UFeSi (Pnma): calculated and measured properties

Volume: calculated: DFT (PBEsol) 14.76 Å³/atom; DFT (PBE) 15.45 Å³/atom; MACE-MPA-0 (machine-learned potential) 15.29 Å³/atom; DFT (r2SCAN) 16.55 Å³/atom | expt.: 16.23 Å³/atom (diffraction)